Within DFT-r2SCAN, Ba2Pt4In3Ge in P-4m2 is found to have a hyperbolic window width of 0.00 eV and an interband ε2 averaged over 800–2500 nm of 38.
CuP4Se3Cl in P2_1/c was studied in r2SCAN+rVV10, where its Cu 3d electron count per atom (filled states) equals 9.7, its occupied Cu 3d band centre relative to the VBM equals -1.69 eV, its P 3p electron count per atom (filled states) equals 3.2, its Se 4p electron count per atom (filled states) equals 4.2, its occupied Se 4p band centre relative to the VBM equals -3.13 eV and its Cl 3p electron count per atom (filled states) equals 5.6.
Within DFT-r2SCAN, L21 NdCu2In is found to have a lightness (L*) of 78, a CIELAB red-green coordinate a* of -4, a CIELAB b* of 7 and a C* of 8.
BaAl2TiO6 in I-42m was studied in DFT-r2SCAN (remark: doubtful: two programs disagree under PBEsol), where its effective mass of electrons equals 1.55 m₀.
Within DFT-r2SCAN, CaY3Se4 in Cmmm is found to have a formation energy from the elements of -2.08 eV per atom.
CsKAgF5 in Pmm2 (superlattice, 2/2 stacking) was studied in DFT (LDA) (remark: doubtful: it includes the strain energy of another functional's geometry), where its formation energy from the elements equals -2.19 eV per atom.
TlFeBr4 in I4_1/amd was studied in r2SCAN+U+rVV10, where its principal EFG component Vzz at the Tl site equals -3.21 ×10²¹ V/m², its thallium electric field gradient (EFG) asymmetry parameter equals 0.10, its principal EFG component Vzz at the Fe site equals -1.08 ×10²¹ V/m², its iron electric field gradient (EFG) asymmetry parameter equals 0.02, its principal EFG component Vzz at the Br site equals 22.4 ×10²¹ V/m² and its bromine electric field gradient (EFG) asymmetry parameter equals 0.32.
Within DFT-r2SCAN, Y2ScAl2 in P4/mbm is found to have a ρ × λ (worst axis) of 33.2 ×10⁻¹⁶ Ω m².
Within DFT-r2SCAN, Nb2CrMn in P4/mmm is found to have an unsigned quadrupole coupling constant (QCC) of Cr of 2.08 MHz, a position of the highest-frequency peak in the chromium NQR spectrum of 1.04 MHz, a principal EFG component Vzz at the Mn site of 0.87 ×10²¹ V/m², a manganese electric field gradient (EFG) asymmetry parameter of 0.00, an unsigned quadrupole coupling constant (QCC) of Mn of 6.95 MHz and a position of the highest-frequency peak in the manganese NQR spectrum of 2.09 MHz.
AcTaO4 in Cmc2_1 (temperature: 300) was studied in Boltzmann equation in PET-MAD, on a structure that the potential relaxed and DFT didn't, where its average lattice thermal conductivity at 300 K from the Boltzmann transport equation with a machine-learned potential equals 2.31 W m-1 K-1, its largest principal value of the lattice thermal conductivity tensor at 300 K (machine learning interatomic potential, phonon BTE) equals 3.88 W m-1 K-1, its lattice contribution to the thermal conductivity at 300 K, minimized over direction (Boltzmann equation, ML interatomic potential) equals 1.08 W m-1 K-1, its ratio of maximum to minimum directional lattice thermal conductivity at 300 K from the Boltzmann transport equation with a machine learning interatomic potential equals 3.58, its mean lattice contribution to the thermal conductivity at 300 K with all elements monoisotopic (Boltzmann equation, machine-learnt potential) equals 2.31 W m-1 K-1 and its mean frequency-normalised phonon linewidth at 300 K from MLIP-based Boltzmann transport equals 4.33 %.
Within DFT-r2SCAN, SrLaON in Pmma is found to have a centroid of the Sr-projected phonon DOS of 143 cm⁻¹, a centroid of the La-projected phonon DOS of 131 cm⁻¹, a centroid of the O-projected phonon DOS of 293 cm⁻¹ and a centroid of the N-projected phonon DOS of 353 cm⁻¹.
Within DFT-r2SCAN, PbTc2O3F6 in P-3m1 is found to have an absolute value of the spin moment μS at the Tc site (SOC included) of 0.16 Bohr magnetons and a net spin moment μS from a spin-orbit calculation of 0.63 μB per formula unit.
rhombohedral RbLuS2(10-14) covered by orthorhombic SnS(100), lattice match 2 was studied in r2SCAN+rVV10, where its ideal work of separation equals 0.381 J/m2, its shortest nearest-neighbour distance across the interface equals 3.10 Å and its interface dipole potential equals 0.608 eV.
C5H6MnN8 in Fdd2 was studied in r2SCAN+rVV10, where its Mn 3d electron count per atom (filled states) equals 5.2, its occupied Mn 3d band centre relative to the VBM equals -2.14 eV, its C 2p electron count per atom (filled states) equals 2.5, its occupied C 2p band centre relative to the VBM equals -6.37 eV, its N 2p electron count per atom (filled states) equals 3.2 and its occupied N 2p band centre relative to the VBM equals -5.62 eV.
Within r2SCAN + spin-orbit coupling, YCo3 in R-3m is found to have a magneto-crystalline anisotropy energy density K_MCA of 1.38 MJ/m³, an E_MAE of 0.17 meV per magnetic atom, a magnetic anisotropy field HK of 4.3 T, a hardness parameter κ of 1.65, a BH_max limit of 127 kJ/m³ and a spin-only saturation magnetization μ₀M_s of 0.80 T. As measured, it has a net moment of 0.45 μB/atom (by vibrating-sample magnetometry, on a powder).
Sc2Ru2Ga in P4/mbm was studied in DFT-r2SCAN, where its Sc 3d electron count per atom (filled states) equals 1.7, its barycentre of the filled part of the Sc 3d band referenced to the Fermi energy equals -2.42 eV, its Ru 4d electron count per atom (filled states) equals 7.6, its barycentre of the filled part of the Ru 4d band referenced to the Fermi energy equals -2.30 eV, its Ga 4s electron count per atom (filled states) equals 1.2 and its barycentre of the filled part of the Ga 4s band referenced to the Fermi energy equals -7.20 eV.
Ru2Si on a ZnS(110) substrate was studied in r2SCAN with HSE06 band edges (remark: this method failed a lab check: a barrier's change between two contacts on one III–V crystal; this method failed a lab check: a barrier's change between two nitrides or other such compounds on Si or Ge), where its n-type barrier height equals 1.47 eV and its p-type barrier height equals 1.89 eV.
Within r2SCAN+rVV10, Ti2Ni2SiGe in P21/m (2 + 2 superlattice) is found to have a formation energy from the elements of -0.81 eV per atom.
Within DFT-r2SCAN, Cu3Ti2Ta2O12 in C2/m is found to have an electron effective mass at 2° from the normal to the bc plane of 1.6 m₀, an electron effective mass me* at 2° from c of 1.9 m₀ and a me* along b of 2.0 m₀.
Within r2SCAN+rVV10, BaPdSi in P-6m2 is found to have a shear modulus of 16 GPa and an E-modulus of 44 GPa.
K5PPo in P4/mmm was studied in r2SCAN+rVV10, where its K 3p electron count per atom (filled states) equals 6.0, its occupied K 3p band centre relative to the VBM equals -14.90 eV, its P 3p electron count per atom (filled states) equals 4.8, its occupied P 3p band centre relative to the VBM equals -0.32 eV, its Po 6p electron count per atom (filled states) equals 5.3 and its occupied Po 6p band centre relative to the VBM equals -2.06 eV.
Within DFT-r2SCAN, YMg2Ga3 in P-3m1 is found to have a partial DOS of Y 4d states at EF per eV and Y atom of 0.62, a partial DOS of Ga 4s states at EF per eV and Ga atom of 0.10 and a partial DOS of Ga 4p states at EF per eV and Ga atom of 0.44.
Ca2Mg6Zn in C2/m was studied in DFT-r2SCAN, where its plasma frequency equals 4.55 eV, its root-mean-square Fermi velocity equals 6.56 ×10⁵ m/s, its product of resistivity and mean free path equals 16.5 ×10⁻¹⁶ Ω m², its minimum unscreened plasma frequency equals 4.03 eV, its maximum plasma frequency equals 4.91 eV and its product of bulk resistivity and mean free path (ρ0λ) along the optimal axis equals 14.7 ×10⁻¹⁶ Ω m².
Interstitial H in Ca3AsN in Pnma (in the growth that favours it most) was studied in r2SCAN with HSE06 band edges, where its formation energy (charge +1, Fermi level at VBM) equals -0.16 eV and its formation energy (charge -1, Fermi level at VBM) equals 2.33 eV.
PrIrSi in P4/nmm was studied in DFT-r2SCAN, where its D_calc equals 9.40 g/cm3.
V2OF5 in Pc was studied in r2SCAN+U, where its energy above the convex hull equals 6 meV/atom and its D_calc equals 3.54 g/cm3.
Within DFT-r2SCAN, TlInSe in C2/m is found to have a cell volume per atom of 30.5 Å³/atom.
Within DFT-r2SCAN, Hf3Ru3SiP2 in P-62m is found to have an unsigned quadrupole coupling constant (QCC) of Ru of 49.8 MHz, a position of the highest-frequency peak in the ruthenium NQR spectrum of 14.5 MHz, a principal EFG component Vzz at the Si site of -2.93 ×10²¹ V/m², a silicon electric field gradient (EFG) asymmetry parameter of 0.00, a principal EFG component Vzz at the P site of -1.77 ×10²¹ V/m² and a phosphorus electric field gradient (EFG) asymmetry parameter of 0.00.
R-3m Ti8C5(0001) on Pnma BaCO3(001) was studied in r2SCAN+rVV10, where its shortest nearest-neighbour distance across the interface equals 2.21 Å and its interface dipole potential equals 5.02 eV.
Within DFT-PBEsol, NaCd2InS4 in Cm is found to have a K0 of 47 GPa.
Within DFT-r2SCAN, Al2B2P3Sb in R3m is found to have a cell volume per atom of 17.8 Å³/atom.
BaWO3F2 in Pm was studied in r2SCAN, of the electrons alone, at long wavelengths, where its real part of the refractive index equals 1.731 and its birefringence δ equals 0.231.